Computed values

K₂AgCoF₆ (#2) / r²SCAN+U / formation energy: -2.4 eV per atom
MgV₈O₉ (#59) / r²SCAN / density: 5.46 g/cm³ / cohesive energy: 5.89 eV/atom
Mn₂Ge (#189) / a learned potential, harmonic, on a structure that the potential relaxed and DFT didn't / lowest optical phonon at Γ (negative if imaginary) by a learned potential: 119 cm⁻¹ / highest phonon at Γ without the LO shift by a learned potential: 315 cm⁻¹ / lowest phonon among the waves that double the cell (negative if imaginary) by a learned potential: 66 cm⁻¹ / most imaginary phonon (negative, or 0 if there is none) by a learned potential: 0 cm⁻¹ / top of the phonon spectrum by a learned potential: 341 cm⁻¹ / mean phonon frequency by a learned potential: 189 cm⁻¹
PdReCl6 (P-1) / r²SCAN+rVV10 / density: 4.68 g/cm³ / cohesive energy: 3.32 eV/atom
K₂HfO₃ (#63) / r²SCAN / formation energy: -2.7 eV per atom
FeTcO₃ (#62) / r²SCAN+U / formation energy: -1.6 eV per atom
LiCuCoF6 (P42nm) / r²SCAN / largest atomic moment: 2.99 μB / magnetisation: 0.00 T / lead of parallel spins over the best other order: -19 meV per magnetic atom
NaAgLuF₅ (#6) / r²SCAN / density: 6.16 g/cm³ / cohesive energy: 4.77 eV/atom
Mn₈Al₉Si₇ (#99), double counting: fixed, kelvin: 600 / PBEsol+DMFT at 600 K with a fixed double counting / magnetic ions' share of the states at the poorer edge of the gap by DMFT, taken as 0 if there is no gap or a wide band sets it: 0.0 % / mean lasting moment of the Mn atoms by DMFT: 0.2 μB
Ge(111) surface with 2/3 ML CF₃ and 1/3 ML As at a strain of +3% / HSE / ionisation potential: 6.09 eV
PbIBr (#62) / DD-r²SCANH with spin-orbit coupling / calculated band gap: 3.1 eV
K₂Fe₂F₁₃ (#2) / r²SCAN / formation energy: -2.2 eV per atom
2H-MoSe₂ (#194) / r²SCAN, of the electrons alone, at long wavelengths / birefringence: 1.395 / refractive index: 3.592; vs experiment: size of the birefringence 1.44 (layered, uniaxial, at 1550 nm, optically negative, spectroscopic ellipsometry), refractive index 4.22
In₂AlP₂As (#119) / HSE06@PBE / calculated smallest direct gap: 1.633 eV
GaAs, -1% isotropic strain within the (001) plane / GGA-PBEsol / density: 5.349 g/cm³ / mean distance to the nearest neighbour: 2.443 Å / shortest distance from Ga to its first shell of neighbours: 2.443 Å / longest distance from Ga to its first shell of neighbours: 2.443 Å / strain normal to the (001) plane: 0.886 %; vs experiment: unstrained GaAs (F-43m): density 5.318 g/cm³ (298 K)
IrO₂ (#136) / optB88-vdW / density of states within about 0.2 eV of the Fermi level: 0.501 states/eV per atom